triclinic NaMnVO4 in P-1, no. 2 was studied in r2SCAN+U, where its formation enthalpy equals -2.3 eV per atom.

Experiment gives SrCN2 (phase not stated) a formation enthalpy of -72.5 kcal/mol, or -0.786 eV/atom (298 K). Within DFT-r2SCAN, SrCN2 in I4/mcm is found to have a formation enthalpy of -1.0 eV per atom.

orthorhombic TaPd2 in Immm, no. 71 was studied in r2SCAN+rVV10, where its formation enthalpy equals -0.5 eV per atom.

Within r2SCAN+U, monoclinic Li2CuCoO4 in P2/m, no. 10 (no spin) is found to have a formation enthalpy of -1.4 eV per atom.

RbCuBr2 in I4/mcm was studied in r2SCAN+rVV10, where its formation enthalpy equals -1.1 eV per atom.

tetragonal ordered Hf0.5Zr0.5C in P4/mmm, no. 123 was studied in DFT-r2SCAN, where its formation enthalpy equals -1.0 eV per atom.

Within SevenNet-0 (machine-learned potential), tetragonal InBN2 in P-4m2, no. 115 is found to have a formation enthalpy of 0.0 eV per atom.

In experiments on Ti2FeNi (alloy, Pm-3m), the formation enthalpy is -0.3545 eV/atom (300 K, solution calorimetry in liquid Al). Within DFT-PBE, cubic Ti2FeNi in Fm-3m, no. 225 is found to have a formation enthalpy of -0.4 eV per atom.

orthorhombic Rb2NaAg2O4 in Cmcm, no. 63 was studied in DFT-r2SCAN, where its formation enthalpy equals -0.9 eV per atom.

Within r2SCAN+rVV10, trigonal ordered Mg2.5Cd0.5As2 in P3m1, no. 156 is found to have a formation enthalpy of -0.7 eV per atom.

orthorhombic KInAt4 in I222, no. 23 was studied in DFT-r2SCAN, where its formation enthalpy equals -0.8 eV per atom.

Measurements on AgBiS2 (phase not stated) find a formation enthalpy of -118.6 kJ/mol, or -0.3073 eV/atom (298 K, EMF). rhombohedral AgBiS2 in R-3m, no. 166 was studied in DFT-r2SCAN, where its formation enthalpy equals -0.3 eV per atom.

rhombohedral Ba3Ho4O9 in R3, no. 146 was studied in DFT-r2SCAN, where its formation enthalpy equals -3.5 eV per atom.

monoclinic Sr2Sb2O2S3 in C2/c, no. 15 was studied in r2SCAN+rVV10, where its formation enthalpy equals -1.7 eV per atom.

cubic Mg7Si3O13 in P-43n, no. 218 was studied in r2SCAN+rVV10, where its formation enthalpy equals -3.0 eV per atom.

Within DFT-r2SCAN, Mg2Rh3Ge in P63/mmc is found to have a formation enthalpy of -0.5 eV per atom.

tetragonal NaAlSi in P4/nmm, no. 129 was studied in DFT-PBEsol, where its formation enthalpy equals -0.1 eV per atom.

Within r2SCAN+U, rhombohedral KAgMnF7 in R3, no. 146 is found to have a formation enthalpy of -2.2 eV per atom.

orthorhombic Li2V2O5(SO4) in Fmm2, no. 42 (no spin) was studied in r2SCAN+U, where its formation enthalpy equals -2.1 eV per atom.

Measurements on PbI2 (P-3m1) find a formation enthalpy of -175.5 kJ/mol, or -0.6063 eV/atom (standard enthalpy quoted from a thermochemical table). Within DFT-r2SCAN, CdI2-type PbI2 is found to have a formation enthalpy of -0.8 eV per atom.

Within DFT-r2SCAN, monoclinic KNa2VO4 in P2_1/m, no. 11 is found to have a formation enthalpy of -2.3 eV per atom.

tetragonal LaRhPd2 in P4/mmm, no. 123 was studied in DFT-PBE, where its formation enthalpy equals -0.6 eV per atom.

Experimentally, MnWO4 (P2/c) has a formation enthalpy of -1305 kJ/mol, or -2.254 eV/atom (monoclinic, 298 K). huebnerite MnWO4 was studied in r2SCAN+rVV10, where its formation enthalpy equals -2.3 eV per atom.

Within DFT-HSE06, double perovskite Tl2NiMnO6 is found to have a formation enthalpy of -1.1 eV per atom.

triclinic NaLu5Ti2O12 in P-1, no. 2 was studied in r2SCANh, where its formation enthalpy equals -3.6 eV per atom.

hexagonal Ca3GeO5 in P6_3mc, no. 186 was studied in DFT-r2SCAN, where its formation enthalpy equals -2.9 eV per atom.

cubic CaAuP in F-43m, no. 216 was studied in DFT (LDA), where its formation enthalpy equals -0.7 eV per atom.

rhombohedral Cd3SnTe in R3m, no. 160 was studied in r2SCAN+rVV10, where its formation enthalpy equals -0.1 eV per atom.

orthorhombic ordered Hf0.5Ti0.5Si in Amm2, no. 38 was studied in DFT (LDA), where its formation enthalpy equals -0.8 eV per atom.

Within DFT-PBE, cubic Sr6Sn2NF in Fm-3m, no. 225 is found to have a formation enthalpy of -1.2 eV per atom.

wurtz-stannite AgCd2GaSe4 was studied in r2SCAN+rVV10, where its formation enthalpy equals -0.6 eV per atom.

HfVRu2 in P4/mmm was studied in DFT-PBE, where its formation enthalpy equals -0.4 eV per atom.